Simulation summary

With r²SCAN, at 300 K with vibrations, we obtain for B2 NiAl a r2SCAN volume at 300 K including vibrational effects of 11.89 Å³/atom. Experiment gives NiAl (Pm-3m) a volume of 11.96 Å³/atom (diffraction).

With r²SCAN, at 300 K with vibrations, we obtain for B2 FeCo a r2SCAN volume at 300 K including vibrational effects of 11.53 Å³/atom. When FeCo (Pm-3m) is measured, the volume is 11.66 Å³/atom (diffraction).

With r²SCAN, at 300 K with vibrations, we obtain for orthorhombic BaRh5P2 [Immm] a r2SCAN volume at 300 K including vibrational effects of 16.57 Å³/atom.

With r²SCAN, at 300 K with vibrations, we obtain for monoclinic YRuO4 [P21/c] a r2SCAN volume at 300 K including vibrational effects of 12.07 Å³/atom.